First-principles data

KI in Fm-3m, cubic; PET-OMAD-S (machine-learned potential); average linear thermal expansion coefficient at room temperature 38.96 ppm/°C; Gruneisen gamma at room temperature 1.452; Cp at room temperature 51.86 J/(mol K); entropy at 298.15 K 109.84 J/(mol K); vs expt.: linear thermal expansion coefficient 40.2 10⁻⁶/K (293 K), Grüneisen parameter 1.47 (283 K), heat capacity 13.16 cal/(mol K) (298 K), standard entropy 106.3 J/(mol K) (298.15 K, evaluated compilation)
ordered Hf0.75Zr0.25N in Pm-3m, cubic; GGA-PBEsol; average linear thermal expansion coefficient at room temperature 6.074 ppm/°C; Gruneisen gamma at room temperature 1.821; Cp at room temperature 40.04 J/(mol K); entropy at 298.15 K 42.54 J/(mol K)
NaCl-type NaH; GGA-PBEsol (remark: doubtful); average linear thermal expansion coefficient at room temperature 34.97 ppm/°C; Gruneisen gamma at room temperature 1.228; Cp at room temperature 35.58 J/(mol K); entropy at 298.15 K 37.96 J/(mol K); vs expt.: linear thermal expansion coefficient 64 10⁻⁶/K (295 K, quoted from Handbook of Physical Quantities), heat capacity 36.39 J/(mol K) (298 K), standard entropy 40 J/(mol K) (cubic, 298 K)
ordered Zn0.75Cd0.25Te in P-43m, cubic; PET-OMAD-S (machine-learned potential); average linear thermal expansion coefficient at room temperature 8.220 ppm/°C; Gruneisen gamma at room temperature 0.853; Cp at room temperature 48.54 J/(mol K); entropy at 298.15 K 84.66 J/(mol K)
Ca3CdO4 in Pm-3m, cubic; PET-OMAD-S (machine-learned potential); average linear thermal expansion coefficient at room temperature 12.72 ppm/°C; Gruneisen gamma at room temperature 1.654; Cp at room temperature 175.44 J/(mol K); entropy at 298.15 K 183.36 J/(mol K)
delafossite CuAlO2 in R-3m, rhombohedral; GGA-PBEsol; average linear thermal expansion coefficient at room temperature 6.361 ppm/°C; Gruneisen gamma at room temperature 1.119; Cp at room temperature 71.40 J/(mol K); entropy at 298.15 K 65.64 J/(mol K); vs expt.: linear thermal expansion coefficient 11.2 10⁻⁶/K (delafossite, along a, 298 to 1273 K), standard entropy 67 J/(mol K) (298 K)
Rh, pressurized to 10 GPa; PET-OMAD-S (machine-learned potential); average linear thermal expansion coefficient at room temperature 7.020 ppm/°C; Gruneisen gamma at room temperature 2.549; Cp at room temperature 23.51 J/(mol K); entropy at 298.15 K 28.04 J/(mol K); vs expt.: Rh (Fm-3m) at ambient pressure: linear thermal expansion coefficient 8.3 10⁻⁶/K (273 to 373 K), heat capacity 25.5 J/(mol K) (293 K, listed as c_v), standard entropy 31.5 J/(mol K) (298 K); Rh (fcc, Fm-3m) at ambient pressure: Grüneisen parameter 2.3 (293 K)
AlSb; GGA-PBEsol; average linear thermal expansion coefficient at room temperature 3.948 ppm/°C; Gruneisen gamma at room temperature 0.495; Cp at room temperature 45.64 J/(mol K); entropy at 298.15 K 66.54 J/(mol K); vs expt.: linear thermal expansion coefficient 4 10⁻⁶/K (zincblende, 300 K), Grüneisen parameter 0.6 (high-temperature value, thermal expansion), heat capacity 11.07 cal/(mol K) (298 K), standard entropy 15.53 cal/(mol K) (298 K)
L1₂-ordered AgPt3; GGA-PBEsol; average linear thermal expansion coefficient at room temperature 9.362 ppm/°C; Gruneisen gamma at room temperature 2.522; Cp at room temperature 100.80 J/(mol K); entropy at 298.15 K 157.48 J/(mol K)
InB3N4 in P-43m, cubic; PET-OMAD-S (machine-learned potential); average linear thermal expansion coefficient at room temperature 4.861 ppm/°C; Gruneisen gamma at room temperature 1.380; Cp at room temperature 110.80 J/(mol K); entropy at 298.15 K 76.832 J/(mol K)
AlB2-type YB2; GGA-PBEsol; average linear thermal expansion coefficient at room temperature 5.933 ppm/°C; linear thermal expansion coefficient perpendicular to the c axis at room temperature 5.203 ppm/°C; linear expansion coefficient α∥c at room temperature 7.391 ppm/°C; Gruneisen gamma at room temperature 1.207; Cp at room temperature 54.81 J/(mol K); entropy at 298.15 K 46.20 J/(mol K); vs expt.: linear thermal expansion coefficient 9.4 10⁻⁶/K (in the basal plane, 300 to 900 K), linear thermal expansion coefficient 8.5 10⁻⁶/K (along c, 300 to 900 K)
ordered K0.25Na0.75Br in Pm-3m, cubic; GGA-PBEsol; average linear thermal expansion coefficient at room temperature 44.15 ppm/°C; Gruneisen gamma at room temperature 1.839; Cp at room temperature 52.36 J/(mol K); entropy at 298.15 K 92.20 J/(mol K)